First-principles data

r2SCAN+rVV10 with HSE06 band edges gives orthorhombic ZnGeN2(100) covered by hexagonal GaN(10-10) a VBO (GaN relative to ZnGeN2) of 0.0851 eV and a CBO (GaN relative to ZnGeN2) of 0.0201 eV. Experimentally, the interface of GaN with ZnGeN2 has a valence band offset of 1.55 eV (ZnGeN2's edge is the higher, film, average of Zn 3d and Ge 3d results, XPS). r2SCAN meta-GGA predicts that Zr2ON2 [P1] (remark: without LO-TO splitting) has a maximum zone-center phonon frequency (no LO-TO splitting) of 764 1/cm. r2SCAN meta-GGA predicts that AlSiS3 [P-31m] has a harmonic mean of the directional hole effective masses of 0.501 m0, a Hill-averaged shear modulus GH of 48.53 GPa, a Hill-averaged Young's modulus of 119.7 GPa, a stiffness matrix element C11 of 175.9 GPa, a stiffness matrix element C12 of 49.07 GPa and a stiffness matrix element C13 of 34.49 GPa. r2SCAN meta-GGA predicts that CaZn3O4 [Cm] has a lattice thermal conductivity κa at 300 K from r2SCAN BTE calculations of 9.80 W m⁻¹ K⁻¹, a κ_lat,b (300 K, BTE, r2SCAN) of 12.66 W m⁻¹ K⁻¹, a c-axis phonon thermal conductivity κph at T = 300 K (Boltzmann transport equation, r²SCAN meta-GGA) of 7.79 W m⁻¹ K⁻¹, a mean free path above which phonons carry half of the heat at 300 K (Boltzmann transport, r²SCAN) of 24.8 nm, an isotopically pure average lattice thermal conductivity at 300 K (r2SCAN, BTE) of 10.30 W m⁻¹ K⁻¹ and a r2SCAN BTE 4ph share of heat-carrying phonon scattering at T = 300 K of 7.7 %. r2SCAN meta-GGA predicts that Ti2Sb [I4/mmm] has a mean Bader charge on titanium atoms of 0.91 e and a mean Bader charge on antimony atoms of -1.82 e. r2SCAN+rVV10 predicts that the (100) surface of orthorhombic GeS [Pnma] (ending in Ge over S, from the bulk band edges) has a surface ionization potential of 4.96 eV. Experiment gives GeS (orthorhombic (GeS-type, Pnma)) a surface ionisation energy of 5.7 eV (photoemission). r2SCAN+rVV10 gives RbYMnTe3 [Cmcm] a spacing between the uppermost valence band and the next one of like spin of 0.00 eV. r2SCAN meta-GGA gives Hf5Si4 [P63/mcm] a mean Hf Bader volume of 14.7 Å^3 and a mean Si Bader volume of 21.3 Å^3. r2SCAN meta-GGA gives Zn3GaB6PO12 [R3m] a high-frequency relative permittivity of 3.49, an ε_ionic of 4.28, a refractive index of 1.87, a Δn of 0.017, a below-gap reflectance of 0.092 and a clamped-ion polarisability of 24.0 Å³ per formula unit. r2SCAN meta-GGA gives La4Zr3ScBi2Sb2 [C2] a volume per atom of 29.1 Å³/atom. r2SCAN+rVV10 gives CuAlSi2N4 [I-4] a volume per atom of 9.8 Å³/atom. GW (G0W0 from r2SCAN) gives Na7Al(CO3)2(HCO3)2F4 [P-1] a calculated Eg (direct) of 9.20 eV, a Z(VBM) of 0.82 and a QP weight at the CBM of 0.89. HSE06 hybrid DFT predicts that TiMg2 [P6/mmm] (remark: doubtful: a missing or small moment may come from starting with too little spin, or none) has a D(E) averaged from about 0.2 eV below to about 0.2 eV above EF of 0.986 states/eV per atom and an average electron speed at the Fermi level of 2.759 10⁵ m/s. r2SCAN meta-GGA gives ScTiNiSi2 [C2/m] an interband ε2 averaged over 800–2500 nm of 30. r2SCAN meta-GGA predicts that BaSr2MoN4 [Pmn21] has a bulk modulus under hydrostatic loading of 67.6 GPa. r2SCAN meta-GGA gives ScTiRhPt [F-43m] an E_f of -0.95 eV per atom.